crystal  symmetry  case  measured  functional  result
Ca2Ir4InSn3  P-4m2  -  -  DFT (r2SCAN)  plasma energy ħω_p 3.60 eV; RMS Fermi velocity 4.96 ×10⁵ m/s; λ × ρ$_{0}$ 20.0 ×10⁻¹⁶ Ω m²; ω$_{p}$,min 2.79 eV; largest principal plasma frequency 3.95 eV; ρ × λ (best axis) 16.8 ×10⁻¹⁶ Ω m²
RbLiCdS$_{2}$ (0 1 0)  C2/m  8.4 Å film  -  hybrid DFT (HSE06)  E$_{vac}$ − E$_{VBM}$ 5.2 eV
BaSeO$_{4}$ (barium selenate)  P2$_{1}$/c  -  -  DFT (r2SCAN)  Ba-site V$_{zz}$ 6.63 ×10²¹ V/m²; Ba-site field-gradient asymmetry parameter 0.51; magnitude of C$_{Q}$(Ba) 37.9 MHz; Ba NQR frequency ν$_{NQR}$ (highest line) 19.7 MHz; Se-site V$_{zz}$ 1.05 ×10²¹ V/m²; Se-site field-gradient asymmetry parameter 0.88
RbMoTeO$_{6}$  P312  -  -  DFT (PBEsol)  cell volume per atom 17 Å3/atom
Ni$_{3}$In$_{7}$  Im$\bar{3}$m  -  -  DFT (r2SCAN)  elastic constant C$_{11}$ 168 GPa; elastic constant C$_{12}$ 48.0 GPa; elastic constant C$_{44}$ 41.1 GPa
MgFe2O4  C2/m  -  -  r2SCAN+U  m$_{e}$* 12.00 mₑ
wurtzite CdTe  P63mc  +1% uniaxial strain along [0001], other dimensions held  CdTe (P63mc): band gap 1.47 eV (film, UV-Vis absorption)  SCAN  computed minimum direct band gap 0.959 eV
La3Pd2Zn9  Immm  -  -  DFT (r2SCAN)  elastic constant C$_{11}$ 140 GPa; elastic constant C$_{12}$ 60.5 GPa; elastic constant C$_{13}$ 54.1 GPa; elastic constant C$_{22}$ 110 GPa; elastic constant C$_{23}$ 57.0 GPa; elastic constant C$_{33}$ 122 GPa
La$_{2}$RuZn  P2$_{1}$/m  -  -  DFT (r2SCAN)  spectral width of the hyperbolic regime 0.00 eV; average interband dielectric loss factor ε″ over the 800–2500 nm band 42
Ag2Sc2HfS6  P-31m  electrons  -  HSE06 + spin-orbit coupling  thermopower S with 1e+18 carriers/cm³ at 300 K -564 μV K⁻¹; thermopower S with 1e+19 carriers/cm³ at 300 K -367 μV K⁻¹; thermopower S with 1e+20 carriers/cm³ at 300 K -181 μV K⁻¹; thermopower S with 1e+21 carriers/cm³ at 300 K -51 μV K⁻¹
Tl$_{2}$CoBr$_{4}$  P2$_{1}$/m  -  -  r2SCAN+U+rVV10  E_above_hull 6 meV/atom; ρ 5.88 g cm⁻³; E$_{form}$ (SOC) -0.778 eV/atom
α-gadolinium metaborate (1 1 $\bar{1}$)  -  outermost layer B (out of BO), subsurface half a plane of O, B, O (out of BO) and O  -  DFT (r2SCAN)  E$_{surf}$ 1.1 J/m^2